At the DD-RSH-CAM level, Sr$_{3}$MoO$_{6}$ (R$\bar{3}$) shows a computed largest gap near E$_{F}$ of 5.489 eV and a computed highest occupied to lowest unoccupied eigenvalue gap of 5.489 eV. According to r2SCAN+rVV10, C$_{4}$H$_{7}$N$_{5}$O (P$\bar{1}$) has an E$_{hull}$ of 131 meV per atom, a cohesive energy of the solid of 4.60 eV per atom and a D$_{calc}$ of 1.65 g/cm3. At the r2SCAN meta-GGA level, YAg$_{3}$P$_{2}$S$_{8}$ (C2/c) (at 300 K) shows an ω at 50% κ$_{ph}$ accumulation of 23 cm-1 and an ω at 90% κ$_{ph}$ accumulation of 69 cm-1. According to r2SCAN meta-GGA, Ni$_{6}$Co$_{3}$S$_{8}$ (Imm2) has a B$_{0}$ of 92 GPa. At the r2SCAN meta-GGA level, Sr4IrSn8 (Pmm2) shows an average net Bader charge per Sr atom of 1.34 e, an average net Bader charge per Ir atom of -1.46 e and an average net Bader charge per Sn atom of -0.49 e. According to r2SCAN meta-GGA, Pd$_{3}$Pt (Pmm2) has a net spin moment of 0.41 Bohr magnetons per atom. According to r2SCAN+U, the (010) face of MgMnSi$_{2}$O$_{6}$ (C2/c) (MgO$_{2}$ termination above MnO$_{2}$, from the bulk band edges) has an E$_{vac}$ − E$_{CBM}$ of 2.84 eV. At the r2SCAN meta-GGA level, CmPt$_{2}$ (Fd$\bar{3}$m) shows a CIELAB lightness of 79, an a* of 5, a colour coordinate b* of -3 and a chroma (C*$_{ab}$) of 6. According to r2SCAN meta-GGA, a vacancy–S defect pair (V$_\text{Hf}$–S$_\text{O}$) in baddeleyite-type hafnium(IV) oxide (remark: S_O–v_Hf(0) can rearrange into a lower defect; S_O–v_Hf can rearrange into a lower defect) has a (0/2−) transition level above the valence band of 2.48 eV. According to HSE06 hybrid DFT, Ge$_{5}$Te$_{6}$ (R$\bar{3}$m) has a net spin moment of 0.00 Bohr magnetons per atom. According to r2SCAN meta-GGA, tetragonal Ba2YCu3O6 (P4/mmm) has an average Bader volume of Ba of 23.6 Å3, an average Bader volume of Y of 11.8 Å3, an average Bader volume of Cu of 13.8 Å3 and an average Bader volume of O of 12.6 Å3. At the r2SCAN meta-GGA level, Ni$_{3}$Co on an a-HfO$_{2}$ substrate (remark: a learned potential made the glass; this method failed a lab check: effective work function on HfO₂) shows an effective metal work function of 4.288 eV. According to r2SCAN meta-GGA, Ir$_{4}$Si$_{5}$ (P2$_{1}$/m) (at 600 K) (remark: metallic, and in good metals electrons carry most of the heat; by r2SCAN, their part is 24 W/(m K) at 300 K; the lattice part leaves out scattering by electrons, so may be too high) has a κ$_{L}$ along a in a single 100 nm grain of 3.1 W/m-K, a lattice thermal conductivity κ$_{L}$ of an individual 100 nm crystallite along the b axis of 2.7 W/m-K and an intragranular κ$_{lat}$ along the c axis (grain size 100 nm) of 2.8 W/m-K. At the r2SCAN meta-GGA level, CaLuNi$_{2}$Al$_{4}$ (Amm2) shows a 5d-projected electron count per Lu site in the occupied bands of 2.2, a lutetium 5d band centre (filled states only, Fermi level at zero) of -2.43 eV, a 4f-projected electron count per Lu site in the occupied bands of 14, a lutetium 4f band centre (filled states only, Fermi level at zero) of -4.96 eV, a 3d-projected electron count per Ni site in the occupied bands of 8.9 and a nickel 3d band centre (filled states only, Fermi level at zero) of -2.15 eV. According to r2SCAN meta-GGA, Hf$_{3}$Ni$_{7}$As$_{4}$ (C2/m) has an unscreened Drude plasma frequency ħω_p of 2.26 eV, a smallest principal Drude plasma energy ħω_p of 1.87 eV, a ħω of the lowest plasmon of 19.92 eV, a solar absorptance of an opaque sample of 48 %, a visible light transmission (VLT) through a 10 nm film of 25 % and a width of the energy range where the principal components of Re ε differ in sign of 0.00 eV. At the GGA-PBEsol level, Na$_{4}$K$_{2}$I$_{5}$Cl (C2/m) shows a V/N of 34.2 A^3/atom. According to HSE06 hybrid DFT, MgZnGe$_{2}$As$_{4}$ (I$\bar{4}$) has a modulus of elasticity of 88.9 GPa, a shear modulus of 35 GPa, a modulus of volume elasticity of 64 GPa and a universal anisotropy index of 0.56. At the r2SCAN meta-GGA level, U$_{4}$Ir$_{7}$Be$_{6}$ (Im$\bar{3}$m) shows a V/N of 15.2 A^3/atom. At the GGA-PBEsol level, Mg2Y3Ga (P-3m1) shows a lowest zone-center optical phonon frequency (negative if imaginary) of 76.92 cm-1. According to PBEsol+SOC, TaB (Cmcm) (+1.5% uniaxial strain along [001]) has a near-Fermi-level density of states (DOS, window half-width ≈ 0.2 eV) of 0.200 states/eV per atom and an average Fermi velocity of 5.987 10⁵ m/s. According to HSE06 hybrid DFT, the (010) face of MgHg$_{2}$Te$_{3}$ (Cmc2$_{1}$) (MgHg$_{2}$Te$_{3}$ termination above MgHg$_{2}$Te$_{3}$, from the bulk band edges) has an E$_{vac}$ − E$_{CBM}$ of 4.51 eV. At the r2SCAN+rVV10 level, monolayer antimonene on Al(111) shows an unrelaxed W$_{sep}$ of 0.563 J m⁻², an interface distance d of 2.78 Å and a contact work function of 4.07 eV. According to r2SCAN meta-GGA, CaAgTeF (P4/nmm) has a shear modulus of 26 GPa and a modulus of elasticity of 68 GPa. At the PET-OMat-S+D3(BJ) (machine-learned potential) level, Ga$_{2}$Al$_{2}$Te$_{5}$Se (Cm) (remark: without LO-TO splitting) shows an ω$_{max}$(Γ) of 298 cm-1. At the HSE06 hybrid DFT level, alpha-Al2O3 (R-3c) shows a V/N of 8.5 A^3/atom. In experiments on Al2O3 (R-3c), the volume is 8.49 Å³/atom (298 K, diffraction). According to r2SCAN+rVV10, BeGeN2 (P3m1) has a V/N of 8.5 A^3/atom. At the DFT-LDA level, a two-dimensional structure of nickel monotelluride (NiTe) (R3m) (1 layer) shows a WF of 4.79 eV. According to HSE06+SOC, p-type carriers in In$_{2}$Te$_{2}$S (C2/m) has a S (300 K, doping 1e+18 cm⁻³) of 472 uV/K, a S (300 K, doping 1e+19 cm⁻³) of 279 uV/K, a S (300 K, doping 1e+20 cm⁻³) of 116 uV/K and a S (300 K, doping 1e+21 cm⁻³) of 36 uV/K. At the r2SCAN meta-GGA level, Cu$_{3}$SbS$_{4}$ (P$\bar{4}$3m) shows a bulk/shear modulus ratio of 2.85, a longitudinal sound velocity of 4.90 km s⁻¹, a speed of sound (transverse waves) of 2.40 km s⁻¹, an average acoustic velocity of 2.69 km s⁻¹, a Debye characteristic temperature of 298 K and a glass limit of κ$_{lat}$ of 0.75 W/m-K. At the r2SCAN meta-GGA level, V$_{6}$CrFe (C2/m) shows a PDOS(E$_{F}$) of vanadium 3d orbitals per eV per atom of V of 0.72, a PDOS(E$_{F}$) of chromium 3d orbitals per eV per atom of Cr of 0.56 and a PDOS(E$_{F}$) of iron 3d orbitals per eV per atom of Fe of 0.41. At the r2SCAN+rVV10 shifted to the HSE06 gap level, C$_{12}$H$_{12}$N$_{2}$O$_{2}$S$_{2}$ (P2$_{1}$/c) shows a refractive index n (λ → ∞) of 1.91, an electronic part of the relative permittivity (ε$_{el}$) of 3.64, a real refractive index (589 nm) of 1.99, a long-wavelength refractive-index anisotropy of 0.340, a birefringence (λ = 589 nm) of 0.399 and a V$_{d}$ of 15. At the GGA-PBEsol level, half-Heusler LiCdAs (F-43m) shows an a of 6.240 Å, a D$_{calc}$ of 5.311 g/cm3 and a mean nearest-neighbor separation of 2.702 Å.